Simulation summary

RbLiZrF$_6$ [P312]; GW (G0W0 from PBEsol); calculated band gap E$_g$: 10.96 eV
La6IrPt2N [P21/c]; r2SCAN; ħω_p: 1.60 eV; square root of the mean-square Fermi velocity: 1.81 ×10⁵ m/s; ρ$_0$ × λ: 38.2 ×10⁻¹⁶ Ω m²; lowest free-carrier plasma energy: 1.45 eV; ω$_p$,max: 1.79 eV; resistivity–mean free path product along the best axis: 31.4 ×10⁻¹⁶ Ω m²
Cu2MgSnSe4 [I-4], F on Se's site, in the growth that favours it most; r²SCAN with HSE06 band edges (remark: further charges may be stable); defect formation energy ΔH$_D$,q (q = +1, E$_F$ = E$_V$): 1.30 eV; defect formation energy ΔH$_D$,q (q = 0, E$_F$ = E$_V$): 2.04 eV; defect formation energy ΔH$_D$,q (q = -1, E$_F$ = E$_V$): 2.69 eV
Rb$_6$OBr$_4$ [R$\bar{3}$c]; r²SCAN+rVV10; volume: 35.8 A^3/atom; vs experiment: volume = 36.95 Å³/atom (diffraction)
Ba7Zr(BO3)6 [R-3]; r2SCAN; r.m.s. amplitude of thermal vibration of O along the c-axis at T = 298 K: 0.105 Å; root-mean-square displacement of oxygen perpendicular to the c axis at 298 K: 0.114 Å
Li$_2$MgPd$_2$In$_2$ [R$\bar{3}$m]; r2SCAN; resistivity–mean free path product along the worst axis: 13.3 ×10⁻¹⁶ Ω m²
Nb$_{14}$RhSn [Cmmm]; r2SCAN; principal component of the electric field gradient at the rhodium site: 1.30 ×10²¹ V/m²; Rh-site field-gradient asymmetry parameter: 0.21; principal component of the electric field gradient at the tin site: -3.82 ×10²¹ V/m²; Sn-site field-gradient asymmetry parameter: 0.81
cubic ScS(100)/cubic ScSe(100) junction; r²SCAN+rVV10; interfacial work of separation: 0.553 J m⁻²; minimum distance across the interface d$_{min}$: 2.85 Å; interfacial contact potential: -0.210 eV
Lu$_4$Hf$_3$O$_{12}$ [P$\bar{1}$], point defect $\mathrm{V_{O}}$, Wyck. 2i, x/a = 0.17, y/b = 0.43, z/c = 0.57; r²SCAN with HSE06 band edges (remark: further charges may be stable); zero-phonon energy for hole capture at a centre of charge +1: 3.80 eV; structural relaxation energy after a defect of charge +1 captures a hole: 1.30 eV; ⟨ħω⟩ (h⁺ capture, initial q = +1): 47 meV; HR factor S, lower limit (h⁺ capture, charge state +1): 27.8; classical NMP hole-capture barrier (initial charge state +1): 1.19 eV; luminescence peak if a centre of charge +1 captures a hole radiatively: 2.49 eV
Ga$_2$AsP(110)–ZrNi$_2$Ga interface; r2SCAN; γ$_{int}$: 0.62 J m⁻²
La$_2$WO$_6$ [P2$_1$2$_1$2$_1$]; r2SCAN; K$_0$: 119 GPa
Sb$_2$Se$_3$ [P2$_1$/m]; HSE06+SOC; undoped σ/τ along the least conducting axis at 300 K: 0.00010 ×10¹⁸ per Ω m s; undoped σ/τ along the least conducting axis at 600 K: 0.017 ×10¹⁸ per Ω m s; undoped σ/τ along the least conducting axis at 900 K: 0.13 ×10¹⁸ per Ω m s